formula; symmetry; theory; result; lab value
NbMo3B5; Cmcm; r2SCAN; "modulus of elasticity in shear 213 GPa; modulus of elasticity in tension 522 GPa"; -
Sr2Cu2S3; C2/m; r2SCAN; "modulus of elasticity in shear 16.5 GPa; modulus of elasticity in tension 45.5 GPa; transverse contraction ratio 0.38; crystallographic density D_x 4.60 g/cc; B 62.0 GPa; A^U 51"; -
Ba2Mg6Ge3; P-62m; r2SCAN; "modulus of elasticity in shear 31 GPa; modulus of elasticity in tension 75 GPa"; -
Ca2Ir3Al; P63/mmc; r2SCAN; "modulus of elasticity in shear 46.1 GPa; modulus of elasticity in tension 124 GPa; transverse contraction ratio 0.35; crystallographic density D_x 10.7 g/cc; B 138 GPa; A^U 0.39"; -
LaAgGa2Al4; P4/mmm; r2SCAN; "modulus of elasticity in shear 44.4 GPa; modulus of elasticity in tension 113 GPa; transverse contraction ratio 0.27; crystallographic density D_x 5.23 g/cc; B 81.9 GPa; A^U 0.44"; -
CuGaF6; R-3; r2SCAN; "modulus of elasticity in shear 49.8 GPa; modulus of elasticity in tension 114 GPa; transverse contraction ratio 0.14; crystallographic density D_x 4.62 g/cc; B 46.9 GPa; A^U 2.3"; -
RbCaScCl6; P-31c; r²SCAN+rVV10; "modulus of elasticity in shear 6.5 GPa; modulus of elasticity in tension 17.1 GPa; transverse contraction ratio 0.33; crystallographic density D_x 2.28 g/cc; B 12.9 GPa; A^U 3.1"; -
Ba2AlNbO6; Fm-3m; r2SCAN; "modulus of elasticity in shear 105 GPa; modulus of elasticity in tension 262 GPa; transverse contraction ratio 0.25; crystallographic density D_x 6.42 g/cc; B 175 GPa; A^U 0.55"; -
La4YS4; I4/m; r²SCAN+rVV10; "modulus of elasticity in shear 37.7 GPa; modulus of elasticity in tension 96.6 GPa; transverse contraction ratio 0.28; crystallographic density D_x 5.35 g/cc; B 73.6 GPa; A^U 1.3"; -
Zr3TaC2N2; R-3m; r2SCAN; "modulus of elasticity in shear 184 GPa; modulus of elasticity in tension 449 GPa"; -
SrAu2Zn3; P6/mmm; r2SCAN; "modulus of elasticity in shear 30.7 GPa; modulus of elasticity in tension 81.8 GPa; transverse contraction ratio 0.33; crystallographic density D_x 9.65 g/cc; B 79.3 GPa; A^U 0.12"; -
Be3Mn4Si3O12Se; P-43n; r²SCAN+U; "modulus of elasticity in shear 46.4 GPa; modulus of elasticity in tension 123 GPa; transverse contraction ratio 0.33; crystallographic density D_x 3.43 g/cc; B 121 GPa; A^U 0.19"; -
AuCu3-type YSn3; Pm-3m; r2SCAN; "modulus of elasticity in shear 14.2 GPa; modulus of elasticity in tension 39.6 GPa; transverse contraction ratio 0.40; crystallographic density D_x 7.14 g/cc; B 63.0 GPa; A^U 3.5"; -
Ti3AgC; Pm-3m; r2SCAN; "modulus of elasticity in shear 115 GPa; modulus of elasticity in tension 280 GPa; transverse contraction ratio 0.22; crystallographic density D_x 5.97 g/cc; B 165 GPa; A^U 0.13"; -
Cr6RuSi; Pm-3; r2SCAN; "modulus of elasticity in shear 120 GPa; modulus of elasticity in tension 271 GPa; transverse contraction ratio 0.13; crystallographic density D_x 7.29 g/cc; B 121 GPa; A^U 0.04"; -
Cs3Gd(PO4)2; P2_1; r2SCAN; "modulus of elasticity in shear 16.5 GPa; modulus of elasticity in tension 43.4 GPa; transverse contraction ratio 0.32; crystallographic density D_x 4.54 g/cc; B 39.6 GPa; A^U 0.08"; -
Ba2Au3Al4Sn; P-4m2; r2SCAN; "modulus of elasticity in shear 30.6 GPa; modulus of elasticity in tension 79.9 GPa; transverse contraction ratio 0.31; crystallographic density D_x 7.75 g/cc; B 68.9 GPa; A^U 0.44"; -
Ga7Te10; R32; r2SCAN; "modulus of elasticity in shear 16 GPa; modulus of elasticity in tension 37 GPa"; -
cubic GaN; -; r2SCAN; "modulus of elasticity in shear 113 GPa; modulus of elasticity in tension 284 GPa; transverse contraction ratio 0.26; crystallographic density D_x 6.11 g/cc; B 197 GPa; A^U 1.0"; "density = 6.095 g/cm³ (zincblende); GaN (F-43m): Young's modulus = 293 GPa (film, Berkovich nanoindentation); GaN (P63mc): shear modulus = 118 GPa, Poisson's ratio = 0.18 (single crystal, 298 K), bulk modulus = 204 GPa (300 K)"
LiCo4Mn5Si10N20; I-4; r2SCAN; "modulus of elasticity in shear 101 GPa; modulus of elasticity in tension 259 GPa"; -
CaPt2SnSi; P4/nmm; r2SCAN; "modulus of elasticity in shear 34.6 GPa; modulus of elasticity in tension 94.6 GPa; transverse contraction ratio 0.37; crystallographic density D_x 9.80 g/cc; B 117 GPa; A^U 0.45"; -
Sr2RuGa6; P-3m1; r2SCAN; "modulus of elasticity in shear 26.7 GPa; modulus of elasticity in tension 69.4 GPa; transverse contraction ratio 0.30; crystallographic density D_x 6.30 g/cc; B 56.2 GPa; A^U 0.82"; -
YCoW2O8; P-1; r²SCAN+U; "modulus of elasticity in shear 70 GPa; modulus of elasticity in tension 183 GPa"; -
Ca2FeRh2; Immm; r2SCAN; "modulus of elasticity in shear 32.8 GPa; modulus of elasticity in tension 87.2 GPa; transverse contraction ratio 0.33; crystallographic density D_x 5.69 g/cc; B 83.2 GPa; A^U 0.54"; -
Sc5IrAg4; P4/mmm; r2SCAN; "modulus of elasticity in shear 30.8 GPa; modulus of elasticity in tension 83.9 GPa; transverse contraction ratio 0.36; crystallographic density D_x 7.34 g/cc; B 100 GPa; A^U 2.2"; -
CaZn3O4; Cm; r2SCAN; "modulus of elasticity in shear 26 GPa; modulus of elasticity in tension 74 GPa"; -
CrCo5As; P4/mmm; r2SCAN; "modulus of elasticity in shear 83.7 GPa; modulus of elasticity in tension 213 GPa; transverse contraction ratio 0.27; crystallographic density D_x 8.36 g/cc; B 157 GPa; A^U 0.86"; -
Gd2SbO2; Cmce; r2SCAN; "modulus of elasticity in shear 34 GPa; modulus of elasticity in tension 86 GPa"; -
LaBiRu2O7; Imma; r2SCAN; "modulus of elasticity in shear 82.2 GPa; modulus of elasticity in tension 216 GPa; transverse contraction ratio 0.31; crystallographic density D_x 7.80 g/cc; B 190 GPa; A^U 0.05"; -
Si2SbAs3; Pbam; r²SCAN+rVV10; "modulus of elasticity in shear 19 GPa; modulus of elasticity in tension 45 GPa"; -
Zr7P4; C2/m; r2SCAN; "modulus of elasticity in shear 69.7 GPa; modulus of elasticity in tension 180 GPa; transverse contraction ratio 0.29; crystallographic density D_x 6.16 g/cc; B 144 GPa; A^U 0.64"; -
Sr3Pt2Sn3; Cmcm; r2SCAN; "modulus of elasticity in shear 24.3 GPa; modulus of elasticity in tension 63.4 GPa; transverse contraction ratio 0.31; crystallographic density D_x 7.67 g/cc; B 53.2 GPa; A^U 0.28"; -